Simulation summary

Li3TlF6 [P-3c1]; r2SCAN (remark: without LO-TO splitting); ω_max(Γ) 556 cm-1
zincblende boron phosphide [F-43m]; PBEsol (remark: without LO-TO splitting); ω_max(Γ) 810 cm-1 [measured: highest zone-centre phonon = 794 cm⁻¹ (zinc blende, 300 K, Raman scattering)]
Sr2HfZrO6 [P21/c]; r2SCAN (remark: without LO-TO splitting); ω_max(Γ) 800 cm-1
Ag3Ta3O6(BO3)2 [P-62m]; r2SCAN (remark: without LO-TO splitting); ω_max(Γ) 1367 cm-1
wurtzite GaN [P63mc], +1.6% biaxial strain in the (11-20) plane; PBEsol (remark: without LO-TO splitting); ω_max(Γ) 656 cm-1 [measured: unstrained GaN (P63mc): highest zone-centre phonon = 692 cm⁻¹ (300 K, inelastic x-ray scattering)]
gamma-TiAl [P4/mmm]; PBEsol (remark: without LO-TO splitting); ω_max(Γ) 308 cm-1
IrCuAl2 [P4/mmm]; LDA (remark: without LO-TO splitting); ω_max(Γ) 407 cm-1
wurtzite cuprous chloride; PBEsol (remark: without LO-TO splitting); ω_max(Γ) 274 cm-1 [measured: CuCl (F-43m): highest zone-centre phonon = 166 cm⁻¹ (4.2 K, inelastic neutron scattering)]
W2CSi [P-6m2]; PBEsol (remark: without LO-TO splitting); ω_max(Γ) 622 cm-1
Ca2NiTiO6 [C2/m]; r2SCAN (remark: without LO-TO splitting); ω_max(Γ) 792 cm-1
CaZnO2 [I41/amd]; SevenNet-0 (machine-learned potential) (remark: without LO-TO splitting); ω_max(Γ) 475 cm-1
delta-titanium dihydride; PBEsol (remark: without LO-TO splitting); ω_max(Γ) 1311 cm-1
ScGaO3 [R3m]; r2SCAN (remark: without LO-TO splitting); ω_max(Γ) 656 cm-1
TaWMoC2 [R3m]; PET-OMat-S (machine-learned potential) (remark: without LO-TO splitting); ω_max(Γ) 637 cm-1
Ga2InN3 [I-4m2]; PBEsol (remark: without LO-TO splitting); ω_max(Γ) 644 cm-1
PaReO6 [R-3]; r2SCAN (remark: without LO-TO splitting); ω_max(Γ) 960 cm-1